Formula	Space group	System	Functional	Remark	Result	experiment
GaIn2Al3N2As4	Cm, No. 8	-	GGA-PBEsol	doubtful: the cell and its end members may not have kept one structure	mixing energy relative to In5GaN2As4 and Al5GaN2As4 in the Cm structure 38.88 meV atom⁻¹	-
CuMg2InS4	I-42m	Eu on In's site	r²SCAN with HSE06 band edges	-	number of unpaired spins in charge state 0 6; number of unpaired spins in charge state -1 7	-
YAuGeTe3	P21/m	-	r²SCAN+rVV10	-	energy above the ground-state hull 113 meV atom⁻¹; cohesive energy per atom 3.92 eV/atom; calculated density 7.06 g/cm³; SOC-corrected formation energy -0.618 eV/atom	-
MgAgRbSe2	Cmme, No. 67	-	r²SCAN+rVV10	-	electron band mass 0.39 m_e	-
Fr3Sb	P63/mmc, No. 194	-	r²SCAN+rVV10	-	onset of interband transitions 0.37 eV; total solar absorptance of an opaque surface 72 %; visible light transmission (VLT) through a 10 nm film 49 %; bandwidth of hyperbolic dispersion 0.00 eV; mean imaginary dielectric constant ε₂ due to interband transitions at wavelengths of 800 to 2500 nm 3.9	-
CoKO2	I-42d, No. 122	-	r²SCAN+U	-	EFG Vzz (K) 1.31 ×10²¹ V/m²; asymmetry parameter of the electric field gradient at K 0.00; magnitude of the K quadrupole coupling constant 1.91 MHz; highest nuclear quadrupole resonance frequency of potassium 0.953 MHz; EFG Vzz (Co) -13.3 ×10²¹ V/m²; asymmetry parameter of the electric field gradient at Co 0.00	-
FeCuLa2O6	P21/c, No. 14	-	r²SCAN+U	-	energy above the ground-state hull 0.0 meV atom⁻¹; calculated density 6.92 g/cm³	-
Sm8CrTe13Cl	Cmc21	-	r²SCAN+rVV10	-	average Bader charge of Sm 1.74 e; average Bader charge of Cr 1.05 e; average Bader charge of Te -1.09 e; average Bader charge of Cl -0.80 e	-
C8H5NO4	Pna21, No. 33	-	r²SCAN+rVV10	-	energy above the ground-state hull 405 meV atom⁻¹; cohesive energy per atom 5.22 eV/atom; calculated density 1.68 g/cm³	-
Ga9Fe2Sr	P6/mmm, No. 191	-	r²SCAN	-	average spin moment per Fe atom including induced moments 0.88 Bohr magnetons	-
HgCuAgGeS4	I-4, No. 82	S-site vacancy (V_S), in the growth that favours it most	r²SCAN with HSE06 band edges	further charges may be stable	formation energy ΔEf with the Fermi level at the center of the bandgap 1.09 eV	-
SnAcRbS4	P21/m, No. 11	-	HSE	-	calculated energy band gap 3.3 eV	-
ZnY3S	Pnma, No. 62	-	r²SCAN+rVV10	-	EFG Vzz (Zn) 3.73 ×10²¹ V/m²; asymmetry parameter of the electric field gradient at Zn 0.69; magnitude of the Zn quadrupole coupling constant 11.0 MHz; highest nuclear quadrupole resonance frequency of zinc 3.07 MHz; EFG Vzz (S) 0.79 ×10²¹ V/m²; asymmetry parameter of the electric field gradient at S 0.79	-
Se	Cmcm	-	optB86b-vdW	-	atomic volume 29 A^3/atom	Se (P21/c): volume 30.28 Å³/atom (diffraction)
HgCs4P2S8	P-1, No. 2	-	r²SCAN+rVV10	-	atomic volume 31 A^3/atom	-
YZnNiGe2	I-4m2	-	r²SCAN+rVV10	doubtful: it includes the strain energy of another functional's geometry	formation energy per atom -0.6 eV/atom	-
MgCuLaTe3	P21/m, No. 11	-	r²SCAN+rVV10	-	hole effective mass along the b axis 0.27 m_e; hole eff. mass (2° from bc-plane normal) 1.8 m_e; mh* (2° from c) 5.1 m_e	-
BeHgGeS4	I-4	-	v2-sregTM	-	electron band mass 0.22 m_e	-
TaC (tantalum carbide)	P-62m, No. 189	-2% biaxial strain in the (10-10) plane	MACE-MPA-0 (machine-learned potential)	-	E(ε) − E(0) 10.12 meV atom⁻¹; average in-plane normal stress (+ tensile, − compressive) -6.684 GPa	-
Cu6LaSi2	P4/mmm, No. 123	-	r²SCAN	-	bulk modulus 124 GPa	-
Co3MnSc2	P-3m1, No. 164	-	r²SCAN	-	density of states within about 0.4 eV of the Fermi energy 0.478 states/eV per atom; spin polarisation of the electronic states near the Fermi level -4.81 %; largest single-site spin moment (m_max) 3.313 Bohr magnetons	-
Ce2PS	I41/amd	-	r²SCAN	-	net magnetic moment μ 0.0 μ_B/atom	-
YLaSe3	Pnma, No. 62	-	r²SCAN+rVV10	-	net magnetic moment μ 0.0 μ_B/atom	-
CuGdSrTe3	Cmcm, No. 63	-	r²SCAN+rVV10	-	hole mass along the a-axis 0.48 m_e; hole effective mass along the c axis 0.58 m_e; hole effective mass along the b axis 1.2 m_e	-